First-principles data

| Crystal | Space group | System | Functional | Remark | Result | measured |
|---|---|---|---|---|---|---|
| MgCO3 | Pnma | - | PBE | - | calculated energy band gap 4.6 eV | - |
| manganese orthosilicate (Mn2SiO4) | Fd-3m | - | r2SCAN+U | - | maximum local magnetic moment 4.22 μ_B; magnetic polarization J 0.00 T; E(lowest non-FM order) − E(FM) -75.7 meV per magnetic atom | Mn2SiO4 (tephroite, Pnma): ordered moment 2.56 μB (single crystal, for Mn, 20 K, M1 site, antiferromagnetic component, in applied magnetic field, polarized neutron diffraction) |
| Na2ZnSiTe4 | I-4 | - | HSEsol | - | net magnetic moment μ 0.0 μB/atom | - |
| CaBi2Br2 | P-3m1 | - | r2SCAN+rVV10 | - | VB1–VB2 splitting at the VBM 0.00 eV; minimum energy separation to the next conduction band for states near the CBM 1.41 eV; closest approach in energy of the top valence band to the next lower band around the VBM 0.00 eV; max(⟨m_e*⟩, ⟨m_h*⟩) 0.37 m0 | - |
| Ra4BiAsO | P4/nmm | - | r²SCAN | - | mass per unit volume 7.13 g cm⁻³; formation energy ΔE_cp relative to the most competing phases 44 meV per atom; energy of cohesion 3.50 eV/atom | - |
| Li2SrAg2 | I4/mmm | - | PBEsol | - | electrical resistivity at 300 K 12 μΩ·cm | - |
| MgNi2MnO4 | P2 | - | r2SCAN+U | - | net magnetic moment μ 0.2 μB/atom | - |
| zirconium monophosphide (ZrP) | R3m | - | r²SCAN | - | heat of formation -1.5 eV/atom | - |
| rock-salt hafnium nitride | Fm-3m | - | r²SCAN | without LO-TO splitting | highest phonon wavenumber at q = 0 (without LO–TO splitting) 493 cm-1 | - |
| LaCrF6 | R-3 | - | r2SCAN+U | - | bulk modulus B 91 GPa; shear elastic modulus 46 GPa; modulus of elasticity in tension 117 GPa | - |
| TiS2 | I41/amd | - | r²SCAN | - | mass per unit volume 3.089 g cm⁻³; avg. NN distance r_NN 2.387 Å; unit-cell edge length a 4.829 Å; c lattice constant 10.33 Å; average S-site bond length (3 nearest neighbors) 2.411 Å | TiS2 (P-3m1): density 3.22 g/cm³ (293 K) |
| TiSeS | P-3m1 | uniaxial strain ε = +0.8% along [11-20] | GFN1-xTB (tight binding) | doubtful: it relaxed to a cell whose proportions differ from the given one's by over 8% | calculated energy band gap 0.0 eV | - |
| NaLiAg2O2 | Ibam | - | r2SCAN, averaged at 300 K | - | average hole effective mass 0.77 m0 | - |
| ScNi4In | F-43m | - | r²SCAN | - | heat of formation -0.4 eV/atom | - |
| YSc2InN4 | Pmmm | - | PBEsol | - | calculated energy band gap 0.6 eV | - |
| TaMoS2Se2 | P-6m2 | - | PBE+D3(BJ) | - | heat of formation -0.9 eV/atom | - |
| ordered In0.5Al0.5N | R3m | - | WC | - | calculated minimum direct band gap 0.816 eV | In0.5Al0.5N (alloy, wurtzite, P63mc): optical gap 2.56 eV (film, sputtered on sapphire, degenerate n-type 10^20-10^21 cm-3, Burstein-Moss shifted) |
| CaZn2 | P6/mmm | wavelength: 633, thickness: 10 | PBEsol | - | C*_ab 1; flat-surface absorptance averaged over the solar spectrum 24 %; visible light transmittance of a film 10 nm thick 47 %; difference in %R between polarizations (λ = 633 nm) 46 points | - |
| Cs2LiAgPo2 | Pmma | - | r2SCAN+rVV10 | - | mass per unit volume 5.65 g cm⁻³; formation energy ΔE_cp relative to the most competing phases 35 meV per atom; energy of cohesion 2.72 eV/atom | - |
| HgPdCl6 | R-3c | - | HSE06 | - | calculated lowest direct bandgap 1.98 eV | - |
| MgBeCl4 | I-4 | - | PBE | - | cell volume per atom 27 Å3/atom | - |
| HfBe | Cmmm | - | PET-OMAD-S (machine-learned potential) | - | cell volume per atom 15 Å3/atom | - |
| K2Pb2PSb | P3m1 | (11-20) face, 4.4 Å thick film | LDA | doubtful: it includes the strain energy of another functional's geometry | γ_surf 0.4 J m-2 | - |
| CsAuSe | Cmcm | - | r²SCAN | - | cell volume per atom 37 Å3/atom | volume 35.34 Å³/atom (diffraction) |